compound	symmetry	system	method	remark	result	measured
WNiP	P-62m	-	r²SCAN	-	volume per atom 12.2 A^3/atom	-
Na2ZnSiTe4	I-42m	-	r2SCAN+rVV10	-	energy separation between the two highest valence bands 0.20 eV	-
trigonal Ba₃SrZn₈	P3m1, no. 156	-	r²SCAN	-	perceptual lightness L* 81; CIELAB red-green coordinate a* -2; CIELAB yellow-blue coordinate b* 0.00; C* 2	-
monoclinic InGa₆P₄Sb₃	Cm, no. 8	+1% [010] uniaxial strain	r²SCAN	-	volume per atom 24.5 A^3/atom	-
Sc6SnTe5	C2/m	-	r2SCAN+rVV10	-	reflectance at a wavelength of 450 nm 31 %; reflectance at a wavelength of 550 nm 34 %; reflectance at a wavelength of 633 nm 34 %; reflectance at a wavelength of 650 nm 33 %	-
trigonal SrFe₂Sb₂	P3̄m1, no. 164	-	HSE06	doubtful: it relaxed to a cell whose proportions differ from the given one's by over 8%	elastic tensor component C44 -38.35 GPa; largest on-site spin moment 3.460 Bohr magnetons	-
hexagonal barium zirconium trisulfide (BaZrS₃)	P6₃/mmc, no. 194	-	r2SCAN+rVV10 shifted to the HSE06 gap	-	calculated excess of the optical onset over the energy gap 0.06 eV; optical absorption edge at 10 μm⁻¹ (direct transitions only) 1.71 eV; ideal PCE at 0.5 μm absorber thickness (direct transitions only) 18.9 %	-
film of tetragonal CoGa₃(111) on fluorite-type PtIn₂(111)	-	-	r2SCAN+rVV10	-	work of interfacial separation 1.82 J/m²; minimum distance across the interface d_min 2.55 Å; work function of CoGa₃ minus that of PtIn₂ 0.387 eV	-
triclinic CaSi₂O₅	-	-	r2SCAN, quasi-harmonic to first order	-	mean linear thermal expansion coefficient at 300 K from r2SCAN 8.3 ×10⁻⁶ K⁻¹; average linear thermal expansion coefficient from 300 to 1000 K calculated with r2SCAN 9.9 ×10⁻⁶ K⁻¹; Grüneisen γ (300 K, r²SCAN) 1.13; r2SCAN thermal pressure coefficient at 300 K 2.88 MPa/K	-
triclinic Li₂CuPuCl₈	P1̄, no. 2	-	r2SCAN+rVV10	-	splitting between the top valence band and the next same-spin band 0.00 eV	-
hexagonal LaYCo₈B₂	P6/mmm, no. 191	-	r²SCAN	-	volume per atom 12.6 A^3/atom	-
tetragonal Cs₂Pb(NO₃)₂Cl₂	I4₁/amd, no. 141	-	r²SCAN	-	rate of change of the band gap with pressure -206 meV/GPa; calculated dE_g/d ln V 4.74 eV; calculated V(∂E_g^dir/∂V) 4.10 eV; bulk modulus 23.0 GPa	-
tetragonal TiTaPd₄	P4/mmm, no. 123	-	r²SCAN	-	volume per atom 15.5 A^3/atom	-
orthorhombic Sc₆Ru₅Rh	Immm, no. 71	-	r²SCAN	-	reflectance at a wavelength of 450 nm 39 %; reflectance at a wavelength of 550 nm 41 %; reflectance at a wavelength of 633 nm 34 %; reflectance at a wavelength of 650 nm 32 %	-
rhombohedral Cd₃VCl₈	R3̄m, no. 166	-	HSE06	-	calculated single-layer band gap 3.52 eV	-
tetragonal Ti₂CN	P4/mmm, no. 123	-	r²SCAN	-	interband ε_2 at 0.5 eV 23; interband ε_2 at 0.75 eV 18; interband ε_2 at 1 eV 10; interband ε_2 at 1.25 eV 7.5; interband ε_2 at 1.5 eV 6.5; interband ε_2 at 2 eV 6.5	-
Zr2V4Zn3N3	C2/c	-	r²SCAN	-	avg. Bader charge (Zr) 1.56 e; avg. Bader charge (V) 1.10 e; avg. Bader charge (Zn) -0.73 e; avg. Bader charge (N) -1.78 e	-
Sb2TeSe2	R-3m	electrons	r2SCAN + SOC	The undoped crystal's own electrons and holes change the coefficient by 10 μV/K or more up to 10¹⁸ per cm³ at 600 K and up to 10¹⁹ at 900 K, and the second set's often at heavier doping and lower temperature too. Those values hang on the gap, and on giving electrons and holes the same relaxation time. r2SCAN usually makes a gap too narrow. HSE06 gives these bands a gap of 0.50 eV	Seebeck coefficient (1e+19 cm⁻³ doping, 900 K) -187 μV/K; Seebeck coefficient (1e+20 cm⁻³ doping, 900 K) -234 μV/K; Seebeck coefficient (1e+21 cm⁻³ doping, 900 K) -119 μV/K	-
monoclinic strontium yttrium ruthenate (Sr₂YRuO₆)	C2/m, no. 12	-	TM	-	largest on-site spin moment 1.994 Bohr magnetons; optical transition energy (median) 6.070 eV	Sr2YRuO6 (P21/c): ordered moment 1.85 μB (powder, for Ru, 4.2 K, neutron diffraction)
monoclinic Ba₄Bi₂O	P2₁/m, no. 11	n-type carriers	r2SCAN + SOC	The undoped crystal's own electrons and holes change the coefficient by 10 μV/K or more up to 10¹⁹ per cm³ at 900 K, and the second set's often at heavier doping and lower temperature too. Those values hang on the gap, and on giving electrons and holes the same relaxation time. r2SCAN usually makes a gap too narrow. HSE06 gives these bands a gap of 0.61 eV	peak τ-scaled power factor σS²/τ at 300 K 4.7 ×10¹⁰ W/(m K² s); peak τ-scaled power factor σS²/τ at 600 K 11 ×10¹⁰ W/(m K² s); peak τ-scaled power factor σS²/τ at 900 K 16 ×10¹⁰ W/(m K² s)	-
orthorhombic PtIn₃	Pnma, no. 62	-	r²SCAN	-	volume-normalised absorption cross-section of a small spherical particle in water over 400–700 nm 11 μm²/μm³; volume-normalised absorption cross-section of a small spherical particle in water over 700–1350 nm 3.0 μm²/μm³	-
monoclinic scandium orthoniobate (ScNbO₄)	C2/c, no. 15	-	r²SCAN	-	average bond length from Nb to its 4 closest atoms 1.890 Å	-
K2LiAlBi2	Ibam	-	r2SCAN+rVV10	-	rate of change of the band gap with pressure 142 meV/GPa; calculated dE_g/d ln V -3.11 eV; calculated V(∂E_g^dir/∂V) -3.27 eV; bulk modulus 21.8 GPa	-
monoclinic Rb₂K₂RuO₄	C2/m, no. 12	-	r²SCAN	-	elastic constant C46 0.7 GPa	-
CaY2PtO6	P21/c	-	r²SCAN	without LO-TO splitting	highest-frequency Γ mode without LO–TO splitting 666 cm⁻¹	-
Hf6C5N	C2/m	(10-1) surface, ending in Hf6C5N over Hf6C5N	r²SCAN	-	E_vac − E_F 3.55 eV	-
AgPd3S4	P42/m	-	r²SCAN	-	shear modulus μ 26.1 GPa; Young's modulus (Y) 72.1 GPa; transverse contraction ratio 0.38; crystal density 6.30 g cm⁻³; bulk modulus 99.9 GPa; A_U 1.3	-
monoclinic LiAsSeS	Cc, no. 9	-	r2SCAN+rVV10	-	volume per atom 21.0 A^3/atom	-
monoclinic LiCeIBr₄	C2/m, no. 12	-	r2SCAN+rVV10	-	calculated minimum direct energy gap 0.95 eV; calculated band gap including spin-orbit coupling 0.87 eV	-
monoclinic K₂Mg₃F₈	C2/m, no. 12	-	r²SCAN	-	K-site V_zz -2.83 ×10²¹ V/m²; η_Q(K) 0.38; K NQCC (absolute value) 4.13 MHz; highest ν_NQR(K) 2.11 MHz	-
wurtzite mercuric sulfide	P6₃mc, no. 186	-	r2SCAN+rVV10	-	magnetization M 0.00 μ_B/atom	-
monoclinic AgInO(SeO₄)	C2/c, no. 15	n-type carriers	r2SCAN + SOC	-	Seebeck coefficient (1e+18 cm⁻³ doping, 900 K) -494 μV/K; Seebeck coefficient (1e+19 cm⁻³ doping, 900 K) -306 μV/K; Seebeck coefficient (1e+20 cm⁻³ doping, 900 K) -131 μV/K	-